Computed values

With PET-OMAD-S (machine-learned potential), we obtain for Y2AsPO8 [I-4m2] a volume of 12.6 Å^3/atom. In experiments on Rb2S (Fm-3m) at ambient pressure, the volume is 37.31 Å³/atom (diffraction). Calculations on antifluorite Rb2S (at a pressure of 2 GPa) with PBEsol yield a volume of 34.3 Å^3/atom. Calculations on MoTiSr2O6 [I4/m] (under uniaxial strain of -4.5% in the [100] direction) with CHGNet 0.3.0 (machine-learned potential) yield a volume of 12.6 Å^3/atom. With r²SCAN, we obtain for PtAcSi [I41md] a volume of 23.8 Å^3/atom. Experiment gives CrOBr (Pmmn) a volume of 17.40 Å³/atom (diffraction). With r²SCAN+U, we obtain for CrOBr [Pmmn] a volume of 18.1 Å^3/atom. With PBEsol, we obtain for CoTiGe [P-62m] a volume of 13.3 Å^3/atom. Calculations on NaMg2InTe4 [Pc] with r²SCAN+rVV10 yield a volume of 35.5 Å^3/atom. Calculations on Ti3ZrBa4O12 [R3m] with r²SCAN+rVV10 yield a volume of 13.2 Å^3/atom. With PBE, we obtain for D022 Al3Ti [I4/mmm] (under uniaxial strain of -1% in the [110] direction) a volume of 15.8 Å^3/atom. Calculations on AlSbO4 [P21212] with HSE06 yield a volume of 10.0 Å^3/atom. Calculations on CsW2O6 [Fd-3m] with r²SCAN+rVV10 yield a volume of 15.2 Å^3/atom. Experimentally, Pb4NaCs3 (Cmcm) has a volume of 43.46 Å³/atom (diffraction). Calculations on Pb4NaCs3 [Cmcm] with PBE yield a volume of 46.9 Å^3/atom. With rev-vdW-DF2, we obtain for Zn2MgCl6 [I212121] a volume of 25.4 Å^3/atom. When unstrained Ti2N (P42/mnm) is measured, the volume is 12.37 Å³/atom (diffraction). Calculations on ε-Ti2N [P42/mnm] (ε_biax = +2.4% in the (001) plane) with LDA yield a volume of 12.3 Å^3/atom. Experimentally, unstrained SiO2 (P3221) has a volume of 13.03 Å³/atom (diffraction). Calculations on α-quartz SiO2 [P3121] (+1.2% biaxial strain in the (0001) plane) with BKS (force field) yield a volume of 13.0 Å^3/atom. With r²SCAN+rVV10, we obtain for VTl2Br2Cl4 [Fmmm] a volume of 26.4 Å^3/atom.